DFT results

NbAgCuAl (P4mm) was studied in GGA-PBEsol, where its lowest Γ-point phonon frequency excluding acoustic modes (imaginary reported as negative) equals 123.6 1/cm, its ρph(300 K) in the ab plane equals 9.053 micro-ohm cm, its c-axis resistivity due to electron-phonon scattering at 300 K equals 14.52 micro-ohm cm and its electronic mean free path at T = 300 K equals 14.54 nm.
Within GGA-PBEsol, trigonal Al₃P₂As (P3m1, No. 156) is found to have a lowest Γ-point phonon frequency excluding acoustic modes (imaginary reported as negative) of 74.98 1/cm, a Tr(κL)/3 at 300 K of 46.18 W/m·K, an in-plane (⊥ c) lattice thermal conductivity at 300 K of 52.57 W/m·K, a c-axis lattice thermal conductivity at 300 K of 33.40 W/m·K and a Tr(κL)/3 at 300 K with zero isotopic mass variance of 46.18 W/m·K.
TaSiC2 (R3m) was studied in PET-OMAD-S (machine-learned potential), where its lowest Γ-point phonon frequency excluding acoustic modes (imaginary reported as negative) equals 137.4 1/cm.
rhombohedral ordered Ga₀.₅Al₀.₅N (R3m, No. 160) (under 1.5 GPa pressure) was studied in GGA-PBEsol, where its lowest Γ-point phonon frequency excluding acoustic modes (imaginary reported as negative) equals 175.1 1/cm, its Tr(κL)/3 at 300 K equals 149.8 W/m·K, its in-plane (⊥ c) lattice thermal conductivity at 300 K equals 168.3 W/m·K, its c-axis lattice thermal conductivity at 300 K equals 112.8 W/m·K and its Tr(κL)/3 at 300 K with zero isotopic mass variance equals 163.1 W/m·K.
Within GGA-PBEsol, a freestanding sheet of lithium bromide is found to have a lowest Γ-point phonon frequency excluding acoustic modes (imaginary reported as negative) of 62.24 1/cm.
Within PET-OMat-S (machine-learned potential), tetragonal RuIrSi₂ (P4/mmm, No. 123) is found to have a lowest Γ-point phonon frequency excluding acoustic modes (imaginary reported as negative) of 93.85 1/cm.
Within GGA-PBEsol, hexagonal YGa₂ (P6/mmm, No. 191) is found to have a lowest Γ-point phonon frequency excluding acoustic modes (imaginary reported as negative) of 35.12 1/cm.
cubic TiNiSi (F4̄3m, No. 216) (uniaxial strain ε = -1.2% along [001]) was studied in GGA-PBEsol, where its lowest Γ-point phonon frequency excluding acoustic modes (imaginary reported as negative) equals 307.6 1/cm, its Tr(κL)/3 at 300 K equals 37.06 W/m·K, its in-plane (⊥ c) lattice thermal conductivity at 300 K equals 36.64 W/m·K, its c-axis lattice thermal conductivity at 300 K equals 37.91 W/m·K and its Tr(κL)/3 at 300 K with zero isotopic mass variance equals 42.26 W/m·K.
quartz (silica) (P3₁21, No. 152) was studied in PET-OMAD-S (machine-learned potential), where its lowest Γ-point phonon frequency excluding acoustic modes (imaginary reported as negative) equals 121.0 1/cm.
fluorite-type mercuric fluoride was studied in GGA-PBEsol, where its lowest Γ-point phonon frequency excluding acoustic modes (imaginary reported as negative) equals 192.9 1/cm.
rhombohedral ordered Ga₀.₅Al₀.₅P (R3m, No. 160) (in the InAlP₂ lattice) was studied in GGA-PBE, where its lowest Γ-point phonon frequency excluding acoustic modes (imaginary reported as negative) equals 102.5 1/cm.
trigonal ordered Mg₀.₅Zn₀.₅O (P3m1, No. 156) was studied in LDA, where its lowest Γ-point phonon frequency excluding acoustic modes (imaginary reported as negative) equals 130.8 1/cm.
Experiment gives unstrained Lu (P63/mmc) a resistivity of 76.6 μΩ cm (in the basal plane, 295 K, handbook value), a resistivity of 34.7 μΩ cm (along c, 295 K, handbook value) and an electron–phonon coupling constant of 0.31. hcp lutetium ((0001)-plane biaxial strain: +1%) was studied in GGA-PBEsol, where its lowest Γ-point phonon frequency excluding acoustic modes (imaginary reported as negative) equals 73.88 1/cm, its ρph(300 K) in the ab plane equals 53.00 micro-ohm cm, its c-axis resistivity due to electron-phonon scattering at 300 K equals 23.26 micro-ohm cm, its e-ph coupling constant equals 0.543 and its electronic mean free path at T = 300 K equals 2.819 nm.
rhombohedral ordered InTe₀.₅Se₀.₅ (R3m, No. 160) was studied in LDA, where its lowest Γ-point phonon frequency excluding acoustic modes (imaginary reported as negative) equals 36.47 1/cm.
rhombohedral Ca₃Mg₃Gd₂ (R3̄m, No. 166) was studied in PET-OMat-S (machine-learned potential), where its lowest Γ-point phonon frequency excluding acoustic modes (imaginary reported as negative) equals 36.63 1/cm.
cubic ScPd₃ (Pm3̄m, No. 221) (in the TiPd₃ lattice) was studied in PET-OMAD-S (machine-learned potential), where its lowest Γ-point phonon frequency excluding acoustic modes (imaginary reported as negative) equals 159.1 1/cm.
trigonal Ga₃Al₃As₅Sb (P3m1, No. 156) (biaxially strained by +2% in the (0001) plane, cell otherwise fixed) was studied in PET-OMat-S (machine-learned potential), where its lowest Γ-point phonon frequency excluding acoustic modes (imaginary reported as negative) equals 37.53 1/cm.
Within GGA-PBEsol, trigonal NbTa₂ (P3̄m1, No. 164) is found to have a lowest Γ-point phonon frequency excluding acoustic modes (imaginary reported as negative) of 96.37 1/cm, a ρph(300 K) in the ab plane of 19.38 micro-ohm cm, a c-axis resistivity due to electron-phonon scattering at 300 K of 18.89 micro-ohm cm, an e-ph coupling constant of 0.915 and an electronic mean free path at T = 300 K of 3.164 nm.
cubic InB₃N₄ (P4̄3m, No. 215) was studied in r²SCAN, where its lowest Γ-point phonon frequency excluding acoustic modes (imaginary reported as negative) equals 278.2 1/cm.
Within GGA-PBEsol, cubic Hf₃NbC₄ (Pm3̄m, No. 221) is found to have a lowest Γ-point phonon frequency excluding acoustic modes (imaginary reported as negative) of 159.9 1/cm.
trigonal RuTi₂C₂N (P3̄m1, No. 164) was studied in PET-OMat-S (machine-learned potential), where its lowest Γ-point phonon frequency excluding acoustic modes (imaginary reported as negative) equals 112.1 1/cm.
Within PET-OMat-S (machine-learned potential), hexagonal magnesium diboride ((112̄0)-plane biaxial strain: -1.6%) is found to have a lowest Γ-point phonon frequency excluding acoustic modes (imaginary reported as negative) of 334.8 1/cm.
rhombohedral ordered PbS₀.₅Se₀.₅ (R3̄m, No. 166) ((112̄0)-plane biaxial strain: +2%) was studied in GGA-PBE, where its lowest Γ-point phonon frequency excluding acoustic modes (imaginary reported as negative) equals -43.03 1/cm.
trigonal B₃As₂Sb (P3m1, No. 156) was studied in GGA-PBEsol, where its lowest Γ-point phonon frequency excluding acoustic modes (imaginary reported as negative) equals 97.56 1/cm, its average electronic part of the relative permittivity equals 10.52 and its directionally averaged long-wavelength refractive index equals 3.244.